First-principles data

HSE06 hybrid DFT predicts that LiPuCo2P2 (lithium plutonium cobalt phosphide) (P-3m1, trigonal) has a calculated band gap of 0.00 eV. HSE06 hybrid DFT predicts that Sr2Pb5Cu2S8 (Cccm) has a calculated band gap of 1.63 eV. HSE06 hybrid DFT gives Sr2AlS8O28 (P21/c, monoclinic) a calculated band gap of 0.17 eV. sX-LDA gives CsKO2 (cesium potassium oxide) (C2/c, monoclinic) a calculated band gap of 3.23 eV. PBEsol+DMFT predicts that Sr3Ta2TiO9 (strontium tantalum titanium oxide) (P-3m1, trigonal) (-0.8% strain applied along the [11-20] axis) has a calculated band gap of 0.00 eV. HSE06 hybrid DFT predicts that intermetallic Ag2Au2Al (C2/m, monoclinic) has a calculated band gap of 0.00 eV. HSE06 hybrid DFT predicts that ZnMn5Cl12 (zinc manganese chloride) (C2/m, monoclinic) has a calculated band gap of 4.58 eV. r2SCAN meta-GGA predicts that intermetallic Ta2VFe (P4/mmm, tetragonal) has a calculated band gap of 0.00 eV. HSE06 hybrid DFT predicts that Cs3FeS3 (cesium iron sulfide) (Cmce, orthorhombic) has a calculated band gap of 2.82 eV. HSE06 hybrid DFT gives Zn2NCl (Pna21) a calculated band gap of 3.61 eV. Measurements on it find a band gap of 3.21 eV. optB88-vdW gives Al7N2P5 (R3m, rhombohedral) a calculated band gap of 0.36 eV. WC predicts that K2RbYI6 (potassium rubidium yttrium iodide) (R3, rhombohedral) has a calculated band gap of 3.51 eV.